First-principles data

Crystal; Symmetry; Case; Theory; Remark; Result; measured
(100)-oriented Ruddlesden-Popper K3Zn2F7 surface; -; terminated by K3Zn2F7 over K3Zn2F7, from the bulk band edges; DFT-r2SCAN; -; surface ionization energy 6.2 eV; -
C3H5CdNO2S; P212121; -; r²SCAN+rVV10; -; "energy above hull 152 meV/atom; cohesive energy 4.35 eV/atom; density 3.07 g/cm³"; -
KTlBeCl4; P21/m, no. 11; -; r²SCAN+rVV10 shifted to the HSE06 gap; -; "refractive index at long wavelengths 1.79; electronic permittivity 3.22; refractive index at 589 nm 1.83; birefringence at long wavelengths 0.023; birefringence at 589 nm 0.025; Abbe number 34"; -
2H-LiTaS2; -; -1.5% uniaxial strain along [1-100]; DFT-PBEsol; -; "hole mass (harmonic mean over directions) 0.623 m_e; energy relative to the unstrained cell 2.287 meV/atom; uniaxial stress, positive in tension -3.008 GPa"; -
RbSb2Se4; P-1, no. 2; -; r²SCAN+rVV10 shifted to the HSE06 gap; -; "refractive index at long wavelengths 3.10; electronic permittivity 9.62; refractive index at 589 nm 4.02; birefringence at long wavelengths 0.483; birefringence at 589 nm 0.999; onset of direct absorption at 1 per μm 1.99 eV"; -
Mg4IrGa; I4/mcm; -; DFT-r2SCAN; -; "interband ε2 (3 eV) 10; interband ε2 (5 eV) 4.3"; -
(010)-oriented InTh3Te2 surface; Cmcm, no. 63; -; DFT-r2SCAN; on the first side of (010), next to Th; "barrier to splitting gaseous CH4 in r2SCAN 1.32 eV; barrier to splitting adsorbed CH4 in r2SCAN 1.44 eV; transition-state energy for splitting CH4 in r2SCAN 1.32 eV; energy of CH4's fragments side by side in r2SCAN 0.42 eV"; -
CaMg4Pd2; P42/mnm; -; DFT-r2SCAN; -; "field gradient Vzz (Ca) -1.35 ×10²¹ V/m²; field gradient's asymmetry (Ca) 0.77; quadrupole coupling size (Ca) 1.33 MHz; highest NQR line (Ca) 0.268 MHz; field gradient Vzz (Mg) 1.34 ×10²¹ V/m²; field gradient's asymmetry (Mg) 0.43"; -
amorphous (In2O3)0.212(MgO)0.352(SnO2)0.279(HfO2)0.158; -; -; r²SCAN+rVV10; a learned potential made the glass; density 6.43 g/cm³; -
Sr4MgSi2N6; Fddd; holes; HSE06 + SOC; -; "Seebeck coefficient at 600 K (doping 1e+18 per cm³) 732 μV/K; Seebeck coefficient at 600 K (doping 1e+19 per cm³) 533 μV/K; Seebeck coefficient at 600 K (doping 1e+20 per cm³) 335 μV/K; Seebeck coefficient at 600 K (doping 1e+21 per cm³) 140 μV/K"; -
AsTeBr; P3m1; -; r²SCAN+rVV10; -; "electron density of states mass 0.28 m_e; effective density of conduction states at 300 K 3.8e+18 per cm³; distance to the next conduction band 0.54 eV; hole mass 0.71 m_e; hole density of states mass 1.9 m_e; effective density of valence states at 300 K 6.8e+19 per cm³"; -
BaAl2Si2; I4/mmm, no. 139; -; DFT-r2SCAN; -; "colour CIELAB (L*) 79; colour CIELAB (a*) 0.00; colour CIELAB (b*) 0.00; colour CIELAB (C*) 1"; -
Hf6AlGa; P-6m2, no. 187; -; DFT-PBEsol; without LO-TO splitting; highest zone-center phonon frequency 263 cm-1; -
Y2ScAu; Imm2, no. 44; -; DFT-r2SCAN; -; "absorption of a small sphere in water (400 to 700 nm) 24 μm²/μm³; absorption of a small sphere in water (700 to 1350 nm) 7.0 μm²/μm³"; -
LaRuIn; C2/m, no. 12; -; DFT-r2SCAN; -; elastic constant (C46) 7.3 GPa; -
B3 ZnO; -; +3% uniaxial strain along [001]; PET-OMat-S (machine-learned potential); -; "energy relative to the unstrained cell 2.379 meV/atom; uniaxial stress, positive in tension 2.106 GPa"; -
CsTc2F11; Ibam, no. 72; -; DFT-r2SCAN; -; "electrons per atom (filled shells, Cs 5p) 6.0; band centre from the valence band top (filled shells, Cs 5p) -5.79 eV; electrons per atom (filled shells, Tc 4d) 4.2; band centre from the valence band top (filled shells, Tc 4d) -4.51 eV; electrons per atom (filled shells, F 2p) 5.5; band centre from the valence band top (filled shells, F 2p) -4.00 eV"; -
BaMn2(PO4)2; R-3, no. 148; -; r²SCAN+U; -; mean spins with what they induce (Mn) 5 μB; -
Cu2ZnSnTeSe3; P1; -; DFT-r2SCAN; -; volume 24 Å³/atom; -
AlPd6Te; P4/mmm, no. 123; -; DFT-HSE06; -; computed band gap 0.0 eV; -
Y2MnZrS6; R3, no. 146; -; TM; -; "hole mass (harmonic mean over directions) 1.100 m_e; largest spin moment on one atom 4.332 μB"; -
Pt4NbW3; I4/mmm, no. 139; -; DFT-PBEsol; -; computed band gap 0.0 eV; -
RuTe2; Pa-3, no. 205; -; DFT-r2SCAN; without LO-TO splitting; highest zone-center phonon frequency 229 cm-1; highest zone-centre phonon = 247 cm⁻¹ (single crystal, 80 K, far-infrared reflectance peak)
Ag2MgGeSe4; I-4, no. 82; -; HSE06 + SOC; -; undoped conductivity over relaxation time (900 K) 0.00040 ×10¹⁸ per Ω m s; -
Pd4S; P-421c; (100) surface, ending in half a plane of S over Pd; DFT-r2SCAN; -; outer atoms move out from slab middle (S) -0.14 Å; -
MgZn2N2; P-3m1, no. 164; -; DFT-r2SCAN; -; "band edge's slope at 300 K (valence edge at a fixed lattice) 0.10 meV/K; band edge's zero point shift (valence edge at a fixed lattice) 94 meV; band edge's shift at 300 K (valence edge at a fixed lattice) 106 meV"; -
Hf2CoRh; P4/mmm, no. 123; -; DFT-r2SCAN; -; mean interband ε2 from 800 to 2500 nm 28; -
Ga2P3O9F3; P63/m, no. 176; at 300 K; DFT-r2SCAN; -; isochoric heat capacity 2.16 MJ/(m³ K); -
MnV2O5; Cmcm, no. 63; -; r²SCAN+U+rVV10; -; "shear modulus 65 GPa; Young's modulus 173 GPa"; -
Li2AlGaI8; C2, no. 5; +1.5% uniaxial strain along [001]; DFT-PBEsol; -; "lowest optical phonon at the zone centre (negative if imaginary) 21.36 cm⁻¹; mean electronic relative permittivity 3.768; long-wavelength refractive index (mean over directions) 1.941"; -
AgBSe2; P21, no. 4; -; DFT-HSE06; -; computed layer band gap 2.19 eV; -
Ca5Ga4Al; P4/mmm, no. 123; -; DFT-r2SCAN; -; "states at the Fermi level per eV per atom of its element (Ca 3d) 0.30; states at the Fermi level per eV per atom of its element (Ga 4s) 0.041; states at the Fermi level per eV per atom of its element (Ga 4p) 0.49; states at the Fermi level per eV per atom of its element (Al 3p) 0.47"; -